{"compound": "TiTaIrRu5", "space_group": "Pmm2", "system": "on the lattice of TiTaIrCo5", "method": "r2SCAN meta-GGA", "average nearest-neighbour interatomic distance [Å]": 2.545, "mean distance d_avg of the 12 nearest atoms from the Ru site [Å]": 2.567}
{"compound": "CdPb₄S₄Se", "space_group": "R3m, #160", "system": "+0.75% uniaxial strain along [11-20]", "method": "DFT (PBEsol)", "computed band-gap energy [eV]": 0.35}
{"compound": "ordered Mg₀.₂₅Cd₀.₇₅S", "space_group": "P4̄3m, #215", "system": "-2.4% biaxial strain in the (001) plane", "method": "DFT (PBEsol)", "lowest q = 0 optical phonon frequency ν_opt (minus sign if imaginary) [cm^-1]": 50.30}
{"compound": "InVTe2O8", "space_group": "P21/c", "method": "r2SCAN and r2SCAN+rVV10", "electronic part of the relative permittivity (ε_el)": 4.47, "ε_ion": 12.7, "real part of the refractive index": 2.11, "Δn": 0.193, "sub-gap reflectivity R": 0.128, "electronic polarisability [Å³ per formula unit]": 21.3}
{"compound": "monoclinic Li₂ZrO₃", "method": "MS2", "computed band-gap energy [eV]": 4.23, "observed": "smallest direct gap = 5.5 eV (powder, UV-vis diffuse reflectance)"}
{"compound": "GeSeS", "space_group": "P2₁/c, #14", "method": "r2SCAN+rVV10", "area-normalized exfoliation energy [meV/Å²]": 15.7}
{"compound": "Ba₃CeMgS₆", "space_group": "R3̄c, #167", "method": "r2SCAN+rVV10", "S quadrupolar coupling constant C_Q (absolute value) [MHz]": 0.219, "highest zero-field quadrupole resonance frequency of the S nuclei [MHz]": 0.119}
{"compound": "NaLaTe₂", "space_group": "R3̄m, #166", "method": "G0W0 from r2SCAN", "computed G₀W₀ quasiparticle band gap [eV]": 2.42}
{"compound": "LaGaSe2", "space_group": "Pm", "method": "r2SCAN+rVV10 and r2SCAN", "electron Fröhlich parameter α_e": 0.644, "stabilisation energy of the electron polaron [meV]": 15, "electron-polaron mass m_pol [m_0]": 0.54, "Fröhlich coupling constant α for holes": 0.575, "hole polaron stabilization energy [meV]": 14, "h⁺ polaron eff. mass [m_0]": 0.43}
{"compound": "Ac₂ZnCoO₆", "space_group": "R3̄, #148", "method": "r2SCAN+U", "average volume per atom [Å³/atom]": 12.1}
{"compound": "NbPt₂Cu", "space_group": "P4/mmm, #123", "method": "r2SCAN meta-GGA", "ratio of absorption cross-section to particle volume for a small sphere suspended in water at wavelengths of 400 to 700 nm [μm²/μm³]": 12, "ratio of absorption cross-section to particle volume for a small sphere suspended in water at wavelengths of 700 to 1350 nm [μm²/μm³]": 3.9}
{"compound": "Ca2Ir2Ga", "space_group": "C2/c", "method": "r2SCAN meta-GGA", "closest Ir–Ga contact distance [Å]": 2.51, "closest Ca–Ir contact distance [Å]": 2.97}